First-principles data

Within r2SCAN+rVV10, C15H11NO2S6 (P-1) is found to have a formation energy of 0.0 eV/atom.
Within DFT-r2SCAN, CoScAs (Pnma) is found to have a site moments (Sc) of -0.11 μB, a site moments (Co) of 1.15 μB and a site moments (As) of 0.05 μB.
Within DFT-HSE06, C on Sb's site in ZnSnSb2 (I-42d) is found to have a transition level above valence band (0/-1) of 0.02 eV and a transition level below conduction band (0/-1) of 0.56 eV.
Pt9In2Al (P4/mmm) was studied in DFT-r2SCAN, where its mean interband ε2 from 800 to 2500 nm equals 26.
V2IrO7 (P-1) was studied in r2SCAN+rVV10, where its volume equals 10 Å³/atom.
CuYCaTe3 (P21/m) (at 300 K) was studied in r2SCAN+rVV10, where its frequency below which heat is carried (50%) equals 26 cm-1 and its frequency below which heat is carried (90%) equals 110 cm-1.
TiZr2O6 (C2/c) was studied in DFT-HSE06, where its calculated band gap equals 4.7 eV.
Ce7Ni3 (P63mc) was studied in DFT-r2SCAN, where its unscreened plasma energy of free electrons equals 1.12 eV, its least unscreened plasma energy over polarisations equals 1.03 eV, its lowest plasmon equals 10.83 eV, its plasmonic quality −ε1/ε2 at 633 nm equals 0.27, its sunlight absorbed by an opaque piece equals 35 % and its daylight through a 10 nm film equals 20 %.
Within r2SCAN with HSE06 band edges, interstitial Si in TiSiO4 (F-43m) (in the growth that favours it most) (remark: further charges may be stable) is found to have a formation energy with Fermi level at valence band top (charge +2) of -2.24 eV and a formation energy with Fermi level at valence band top (charge 0) of 4.53 eV.
Within DFT-r2SCAN, Zn5PtLa6 (Cmmm) is found to have a unscreened plasma energy of free electrons of 3.22 eV, a least unscreened plasma energy over polarisations of 3.15 eV, a lowest plasmon of 11.75 eV, a plasmonic quality −ε1/ε2 at 633 nm of 0.20, a sunlight absorbed by an opaque piece of 37 % and a daylight through a 10 nm film of 22 %.
Within DFT-r2SCAN, Au2Pd2Sc3 (C2/m) is found to have an elastic constant (C46) of 3.4 GPa.
A (110) slab of Zn4NiMg5 (P4/mmm) (6.7 Å film) was studied in DFT-PBEsol (remark: doubtful: the cells may differ in a second way, such as a distortion that only some of them made, so their differences needn't come from the stated change), where its work function equals 4.1 eV.
Within r2SCAN with HSE06 band edges, V_O in TaNdNaKO5 (P4/nmm) (site 8j at 0.02 0.02 0.67) (remark: further charges may be stable) is found to have an emission width at 300 K (hole capture at charge +1) of 0.80 eV.
InCu4Ca (F-43m) (+1.5% uniaxial strain along [001]) was studied in DFT-r2SCAN, where its lowest optical phonon at the zone centre (negative if imaginary) equals 100.6 cm⁻¹.
SrCO3 (R3m) (+0.75% uniaxial strain along [0001]) was studied in PBE0-1/3, where its volume equals 13 Å³/atom. When unstrained SrCO3 (Pnma) is measured, the volume is 12.95 Å³/atom (diffraction).
Within DFT-PBEsol, Ti2W8Fe5 (P42/mnm) is found to have a bulk modulus of 269 GPa.
AlBa2SbO6 (Fm-3m) was studied in DFT-r2SCAN, where its gap slope with pressure equals 67.0 meV/GPa, its calculated gap slope with log volume equals -11.1 eV, its calculated least direct gap slope with log volume equals -11.1 eV and its hydrostatic bulk modulus equals 166 GPa.
Within DFT-r2SCAN, YSF (R-3m) is found to have a hole mass (in the ab plane) of 0.71 m_e and a hole mass (along c) of 2.5 m_e.
Within DFT-r2SCAN, SnBiAg2Se4 (R3m) is found to have a states at the Fermi level of 0.44 per eV per atom.
C13H11NO3S (P-1) was studied in r2SCAN+rVV10, where its mean electron effective mass equals 6.10 m_e.
Neutral V_Cu in CuNiCo4 (R3) (24-atom cell) was studied in HISS (remark: doubtful: the cells may be in different spin or electronic states, so their differences needn't come from the stated change), where its density of states within about 0.4 eV of the Fermi level equals 0.215 states/eV per atom, its spin polarisation near the Fermi level equals -7.08 %, its net spin moment of the cell equals 35.42 μB and its largest spin moment on one atom equals 2.200 μB.
Within r2SCAN+rVV10 with HSE06 band edges, rock-salt KF(100)/tetragonal AuI(001) is found to have a valence offset (film less substrate) of -3.14 eV and a conduction offset (film less substrate) of 3.15 eV.
Within r2SCAN with HSE06 band edges, La_Ca in ZrCaNa2Si2O7F2 (P21/c) (in the growth that favours it most) (remark: further charges may be stable) is found to have a formation energy with Fermi level at valence band top (charge +1) of -4.30 eV and a formation energy with Fermi level at valence band top (charge 0) of 0.91 eV.
Within DFT-r2SCAN, PdPbCsF6 (Imma) is found to have a distance to the next valence band of its spin of 0.00 eV.